Table 7. Electron affinity of some elements
Element	EA (eV)
bismuth	0.94
astatine	2.42
radon	unbound
thorium	0.61
uranium	0.31